Computed values

CsMnBr3 in #194 | vdW-DF2 (remark: in its own antiferromagnetic order) | magnetic moment: 0.00 μ_B/atom
VNiIrPt in Pmmm | PBEsol | magnetic moment: 0.07 μ_B/atom
LaMgCoGe2 in #119 | r2SCAN | magnetic moment: 0.00 μ_B/atom
InAl4As5 in Imm2 | r2SCAN+rVV10 | magnetic moment: 0.00 μ_B/atom
V6MoCr in #65 | r2SCAN | magnetic moment: 0.00 μ_B/atom
MnFe2Si in #123 | WC | magnetic moment: 1.35 μ_B/atom [lab value: MnFe2Si (Fm-3m): saturation moment per atom = 0.65 μB (magnetization)]
Ag3ZnF6 in P21/c | r2SCAN+rVV10 | magnetic moment: 0.00 μ_B/atom
Cs3Pu2Cl9 in #167 | r2SCAN+U | magnetic moment: 0.71 μ_B/atom
As2CuO4 in #130 | r2SCAN+D3(BJ)-ATM (remark: not the ground state) | magnetic moment: 0.14 μ_B/atom [lab value: As2CuO4 (tetragonal trippkeite (schafarzikite type), P42/mbc): saturation moment per atom = 0.15 μB (1.85 K, SQUID magnetization)]
K2LiTiP2 in #72 | r2SCAN | magnetic moment: 0.00 μ_B/atom
MgZn7Sc4Ti8Ta4O40 in #3 | r2SCAN | magnetic moment: 0.00 μ_B/atom
CuMnO3F in #12 | r2SCAN+U | magnetic moment: 0.50 μ_B/atom
LiFePb2O6 in R3 | r2SCAN | magnetic moment: 0.13 μ_B/atom
MnPt2Se6 in #12 | r2SCAN+rVV10 | magnetic moment: 0.00 μ_B/atom
NaPuWO4(SeO4) in I-4 | r2SCAN+U | magnetic moment: 0.42 μ_B/atom
TiFe2Al in #123, (100) plane strained biaxially by -1.5% | PBEsol+SOC | magnetic moment: 0.13 μ_B/atom [lab value: unstrained TiFe2Al (phase not stated): saturation moment per atom = 0.0275 μB (4.2 K)]
Heusler TiCo2Sn in Fm-3m | MS1 | magnetic moment: 0.50 μ_B/atom [lab value: net moment = 0.492 μB/atom (at 5 K, by SQUID magnetometry, on a polycrystal)]
La12Co6Sb in Im-3 | r2SCAN | magnetic moment: 0.03 μ_B/atom
AcCo2Ni3 in #51 | r2SCAN | magnetic moment: 0.73 μ_B/atom
Ti4Ru2Fe4Ir2Zn3Ga in #42, at a pressure of 6 GPa | PBEsol | magnetic moment: 0.25 μ_B/atom
CoIr2Pd2 in #139 | PBEsol (remark: doubtful: two programs disagree under PBEsol) | magnetic moment: 0.18 μ_B/atom
Na3Mn2PuSe6 in #12 | r2SCAN | magnetic moment: 1.08 μ_B/atom
TiWRe2 in #166 | PBEsol | magnetic moment: 0.00 μ_B/atom
GdPt2Si2 in #129, (1 0 0) surface, 4.2 Å thick | HSE06 | magnetic moment: 1.42 μ_B/atom